Simulation summary

TlPbI3 [#63] was studied in DFT-HSE06, where its computed electronic band gap equals 2.76 eV. Experiment gives it a band gap of 2.25 eV (single crystal).

BaV2O6 [C222] was studied in GW (G0W0 from r2SCAN), where its computed electronic band gap equals 5.09 eV.

Ag2MgGeS4 [#82] was studied in DFT-HSE06, where its computed electronic band gap equals 2.46 eV.

Ba4N2F [#166] was studied in r2SCAN+rVV10, where its computed electronic band gap equals 0.00 eV.

PtO2F [C2221] was studied in vdW-DF-C09 (remark: doubtful: it relaxed to a cell whose proportions differ from the given one's by over 8%), where its computed electronic band gap equals 0.00 eV.

Within DFT-r2SCAN, LaNiZn [#189] is found to have a computed electronic band gap of 0.00 eV.

K4Sr4AsPBi2 [#107] was studied in GW (G0W0 from HSE06), where its computed electronic band gap equals 1.40 eV.

Within AM05, CaMg2NP [#123] is found to have a computed electronic band gap of 0.18 eV.

Within DFT-HSE06, TlU(PO4)2 [P-3m1] is found to have a computed electronic band gap of 3.87 eV.

Within HSE12s+SOC, NbTa2Mo6 [#162] is found to have a computed electronic band gap of 0.00 eV.

Ga5AsSb4 [I-4] (+1.5% biaxial strain in the (110) plane) was studied in DFT-HSE06, where its computed electronic band gap equals 0.53 eV. In the lab, unstrained GaAs0.2Sb0.8 (alloy, F-43m) shows a band gap of 0.68 eV (polycrystal, 300 K, optical).

Within DFT-HSE06, TaNb3Mo4 [#25] is found to have a computed electronic band gap of 0.00 eV.

FrCaAlF6 [#74] was studied in DFT-HSE06, where its computed electronic band gap equals 8.76 eV.

Within DFT-HSE06, RaSrCl4 [#123] is found to have a computed electronic band gap of 6.33 eV.

P2S3 [Pnma] was studied in HSE06+D3(BJ), where its computed electronic band gap equals 1.19 eV.

Within DFT-r2SCAN, TlPd2S3 [#166] is found to have a computed electronic band gap of 0.90 eV.